Simulation summary

GGA-PBEsol run on IrCuAl2 in P4/mmm, on the lattice of NiCuAl2 finished: average nearest-neighbor distance = 2.504 Å, mean Ir-site bond distance (CN = 8) = 2.542 Å
a learned potential, on a structure that the potential relaxed and DFT didn't run on Li3IrAl3 in R3m finished: volume after relaxation with a machine-learning interatomic potential instead of DFT = 14.23 Å^3/atom, MLFF formation energy E_form of the MLFF-optimised structure without DFT re-optimisation = -0.447 eV/atom, MLIP energy above competing phases (MLIP-relaxed structure, no DFT relaxation) = 55 meV atom⁻¹
GGA-PBEsol run on LaCu2 in P6/mmm, at 2.5 GPa finished: lowest q = 0 optical phonon frequency ν_opt (minus sign if imaginary) = 124.5 cm^-1
HSE run on monoclinic RbLi(NO₃)₂ in C2 finished: theoretical minimum direct energy gap = 5.54 eV
r²SCAN+U run on triclinic Fe₂(SO₄)₂(OH)·H₂O in P1 finished: max. atomic moment = 3.93 μB, volume magnetization μ0M = 0.00 T, energy of the lowest non-ferromagnetic order relative to the ferromagnetic state = -27 meV per magnetic atom
r²SCAN run on rhombohedral Hf₂W₃Al in R3̄m finished: E_f = -0.2 eV/atom
HSE06@PBE run on layered α-LiAlO₂, -3% uniaxial deformation along [0001] finished: theoretical bandgap energy = 8.4 eV
PBE0 run on tetragonal LiLuO₂ in I4₁/amd finished: E_f = -3.0 eV/atom
r²SCAN run on orthorhombic Li₂MnBi₂ in Ibam finished: cell volume per atom = 25 Å^3/atom
GGA-PBEsol run on rock-salt ScS in Fm-3m, +3% biaxial strain in the (111) plane finished: cell volume per atom = 18 Å^3/atom; vs measured: unstrained ScS (Fm-3m): volume 17.23 Å³/atom (diffraction)
r²SCAN+rVV10 run on tetragonal Cs₂CuPdCl₅ in P4/mmm finished: density = 4.28 g/cm^3, decomposition energy ΔEd (compound minus competing phases) = 25 meV atom⁻¹, cohesive energy = 3.32 eV/atom
HSE run on rhombohedral Hf₂WSiO₈ in R3m (remark: doubtful: a missing or small moment may come from starting with too little spin, or none) finished: theoretical bandgap energy = 0.0 eV
GGA-PBEsol run on tetragonal Y₂SbP in P4/mmm finished: density = 5.396 g/cm^3, average nearest-neighbor distance = 2.939 Å, average distance between Sb and its 6 nearest neighbours = 2.941 Å, average distance between P and its 6 nearest neighbours = 2.941 Å
r²SCAN run on tetragonal TiCd in P4/nmm finished: near-Fermi-level density of states (DOS, window half-width ≈ 0.2 eV) = 0.574 states/eV per atom, average vF = 3.694 10⁵ m/s, directionally averaged bare plasma frequency = 4.254 eV, free-carrier plasma energy in the ab plane = 4.470 eV, intraband plasma frequency ωp (E ∥ c) = 3.786 eV, direction-averaged ρλ = 15.86 10⁻¹⁶ Ω m²
r²SCAN+rVV10 run on monoclinic Pd₃Br₂Cl₄ in C2/m finished: density = 4.72 g/cm^3, decomposition energy ΔEd (compound minus competing phases) = 40 meV atom⁻¹, cohesive energy = 2.96 eV/atom
r²SCAN run on Np2Ni21B6 in Fm-3m (remark: the magnetic order is undecided) finished: max. atomic moment = 2.80 μB, volume magnetization μ0M = 0.19 T, unsigned degree of spin polarisation at EF = 26 %
r²SCAN+rVV10 run on orthorhombic K₂PdP₂ in Cmcm finished: cell volume per atom = 26 Å^3/atom; vs measured: volume 26.05 Å³/atom (diffraction)
r²SCAN run on FeNiSb4 in P2/m finished: cell volume per atom = 21 Å^3/atom
r²SCAN run on MnSnP2 in I-42d finished: net magnetization = 0.0 μB/atom
G₀W₀@r²SCAN run on tetragonal Cs₂HgI₂F₂ in I4/mmm, start: r²SCAN finished: minimum over k of Ec(k) − Ev(k) in r2SCAN-based G0W0 = 4.36 eV, lowest direct bandgap relative to the fundamental bandgap (one-shot GW from r2SCAN) = 0.46 eV
r²SCAN+rVV10 run on rhombohedral MgTeO₃ in R3̄, (0001) facet finished: surface semi-local DFT ionization potential (IP) = 5.28 eV, surface χ (semilocal DFT) = 1.64 eV
r²SCAN run on orthorhombic In₂GaAsSb₂ in Imm2, (010) in-plane biaxial strain of +2.4% finished: lowest q = 0 optical phonon frequency ν_opt (minus sign if imaginary) = 44.03 cm^-1
GGA-PBEsol run on L21 YPd₂In finished: logarithmic average phonon frequency ω_log = 7.0 meV, intrinsic London penetration depth = 43 nm, clean-limit coherence length = 575 nm, superconducting gap variation over the Fermi surface = 56 %, λ × mean-squared phonon energy = 54 meV²
r²SCAN+rVV10 run on Cs4SbCl in P4/mmm finished: net magnetization = 0.0 μB/atom
r²SCAN run on trigonal Sr₂CaF₆ in P3₁12 finished: cell volume per atom = 15 Å^3/atom
r²SCAN, of the electrons alone, at long wavelengths run on cubic Cs₂InAlF₆ in Fm3̄m finished: optical refractive index = 1.620, Δn = 0.000
r²SCAN+U run on triclinic BaSr₃Co₄O₁₂ in P1̄ finished: max. atomic moment = 2.53 μB, volume magnetization μ0M = 0.63 T, unsigned degree of spin polarisation at EF = 25 %, energy of the lowest non-ferromagnetic order relative to the ferromagnetic state = 62 meV per magnetic atom
PBEsol, harmonic run on trigonal LaYAg₂Te₄ in P3̄m1, element: Ag finished: lowest non-acoustic phonon frequency at Γ using the PBEsol functional (negative values denote imaginary modes) = 33 cm^-1, PBEsol maximum zone-center phonon frequency without the nonanalytic term = 185 cm^-1, PBEsol frequency of the softest cell-doubling mode (negative values denote imaginary modes) = 19 cm^-1, GGA-PBEsol frequency of the leading phonon instability (negative, 0 if absent) = 0 cm^-1, upper edge of the PBEsol phonon spectrum = 189 cm^-1, average phonon frequency (PBEsol) = 92 cm^-1
r²SCAN run on orthorhombic W₃OsB₂ in Fmm2 finished: rigidity modulus = 168.6 GPa, Young's modulus E = 438 GPa
r²SCAN+rVV10 run on Ba2ZnBi2 in Ibam finished: density = 6.76 g/cm^3, decomposition energy ΔEd (compound minus competing phases) = -35 meV atom⁻¹, cohesive energy = 3.18 eV/atom
r²SCAN run on hexagonal LaPtP in P6₃/mmc, (101̄4) facet finished: work function = 3.3 eV
r²SCAN run on rhombohedral CsLaS₂ in R3̄m finished: theoretical bandgap energy = 2.8 eV